Computed values

SBN50 (P4/mmm, tetragonal) | DFT-HSE06 | theoretical band gap 2.76 eV; vs expt.: Sr0.5Ba0.5Nb2O6 (tetragonal tungsten bronze, P4bm): band gap 3.26 eV (ceramic, spectroscopic ellipsometry)
WRu2P (P4/mmm, tetragonal) | DFT-r2SCAN | absorption of a small sphere in water (400 to 700 nm) 8.4 μm²/μm³ | absorption of a small sphere in water (700 to 1350 nm) 3.9 μm²/μm³
Ag3SnSe4 (I-42m) | r2SCAN+rVV10 | nearest neighbours (Sn–Se) 2.56 Å | nearest neighbours (Ag–Se) 2.59 Å
KTiF2Cl2 (P4/mmm, tetragonal) | r2SCAN+SOC | density of states within about 0.2 eV of the Fermi level 0.356 states/eV per atom | largest spin moment on one atom 0.904 μB | largest orbital moment on one atom, in size 0.026 μB
ZrTa2Si (Cmcm, orthorhombic) | DFT-r2SCAN | shear modulus 90.5 GPa | Young's modulus 232 GPa | Poisson ratio 0.28 | density 11 g/cm³ | hydrostatic bulk modulus 177 GPa | universal anisotropy index 0.19
Pd5GeSi4 (P4/mmm) | TM (remark: doubtful) | density of states within about 0.2 eV of the Fermi level 0.360 states/eV per atom
Ba3Sr4Au4 (Immm) | DFT-r2SCAN | field gradient Vzz (Sr) 2.08 ×10²¹ V/m² | field gradient's asymmetry (Sr) 0.59 | quadrupole coupling size (Sr) 15.3 MHz | highest NQR line (Sr) 2.48 MHz
GeSi2O6 (C2) | DFT-r2SCAN (remark: without LO-TO splitting) | highest zone-center phonon frequency 1120 cm-1
MoFe2Ni9 (P4/mmm, tetragonal) | DFT-r2SCAN | interband ε2 (0.5 eV) 78 | interband ε2 (0.75 eV) 74 | interband ε2 (1 eV) 66 | interband ε2 (1.25 eV) 61 | interband ε2 (1.5 eV) 54 | interband ε2 (2 eV) 38
Ti8MoSi2 (C2/m, monoclinic) | DFT-r2SCAN | interband ε2 (0.5 eV) 84 | interband ε2 (0.75 eV) 53 | interband ε2 (1 eV) 41 | interband ε2 (1.25 eV) 35 | interband ε2 (1.5 eV) 30 | interband ε2 (2 eV) 22
rock-salt strontium monosulfide (Fm-3m, cubic) | HSEsol | formation energy -2.37 eV/atom; vs expt.: formation enthalpy -452.3 kJ/mol (298 K)
Li2Ba6Ti16O39 (C2/m, monoclinic) | r2SCANh | electronic permittivity 4.61 | lowest optical vibration at Γ 58 cm⁻¹ | highest vibration at Γ, with the longitudinal shift 927 cm⁻¹
Mn3Co5 (Cmmm, orthorhombic) | r2SCAN+SOC | magnetic anisotropy energy 0.011 meV per magnetic atom | magnetic anisotropy field 0.17 T | magnetic hardness parameter 0.20 | bound on the energy product 291 kJ/m³ | spin magnetisation 2.28 T
MgRhTeO6 (P-31c, trigonal), (10-10)-oriented surface, terminated by TeO2 (out of RhTeO4), with RhO2 (out of RhTeO4) and Mg2O4 beneath | DFT-r2SCAN | moment within spheres of topmost atoms (Rh) 0.52 μB
BaCu2Se2 (Fddd, orthorhombic) | DFT-r2SCAN | gap slope with pressure 37.2 meV/GPa | theoretical gap slope with log volume -2.24 eV | theoretical least direct gap slope with log volume -2.24 eV | hydrostatic bulk modulus 60.1 GPa
Y2AsS (R-3m, rhombohedral) | DFT-r2SCAN | permittivity at 633 nm (ε1) 2.9 | permittivity at 633 nm (ε2) 1.0